Crystal, Symmetry, observed, Functional, Result
cubic Laves phase NaPt2, -, volume = 17.45 Å³/atom (diffraction), vdW-DF3-opt1, average volume per atom 17.6 Å³/atom
PdBr2, C2/c, -, HSE06 + spin-orbit coupling, intrinsic Seebeck coefficient at 900 K with DOS scattering -653 μV K⁻¹